Formula	Symmetry	System	Functional	Calculated bandgap [eV]	experiment
chalcopyrite MgSiN2	I-42d	-	r²SCAN	4.05	MgSiN2 (wurtzite-type superstructure, orthorhombic, Pna21): band gap 5.6 eV (powder, X-ray absorption and emission spectroscopy)
Fr2TeS2	#36	-	r2SCAN+rVV10	1.53	-
Ca4AgIn3	P4/mmm	-	r²SCAN	0.00	-
Y2NpN4	#55	-	HSE	2.18	-
Ta2TiSi2C5	#156	-	DFT-LDA	0.00	-
K2NaUSe4	#10	-	HSE	1.80	-
C2H6Zn	#14	-	HSE06+D3	5.46	-
Ca2Ni	#12	-	r2SCAN+rVV10	0.00	-
La2(SeO4)3	R-3c	-	HSE	6.50	-
K3GdAs2S8	#15	-	HSE	2.75	-
Cu6OF11	#1	-	HSE	1.95	-
Sr3Mg7Sn4	#12	-	r2SCAN+rVV10	0.00	-
MoPd2	#139	-	HSE	0.00	-
Yb(IO3)3·2H2O	#2	-	HSE	4.42	-
Sr3Al2As3P	#5	-	GGA-PBEsol	1.15	-
BaNbNO2	#99	-	HSE	2.86	BaNbNO2 (perovskite, Pm-3m): band gap 1.7 eV
Ra2AsPH2	#6	-	HSE	1.62	-
K2CuU3S8	#160	-	HSE	0.26	-
CdBeTe2	#26	-	r2SCAN+rVV10	1.89	-
Sr2CePaO6	#14	-	r²SCAN	0.33	-
Rb2ThPbSeS3	#6	on the lattice of K2ThPbSeS3	HSE	2.43	-
CrAgNi2	#22	-	GGA-PBEsol	0.00	-
GeSi2	#44	-	r2SCANh	1.16	-
NiAu2ScO6	#15	-	HSE	0.00	-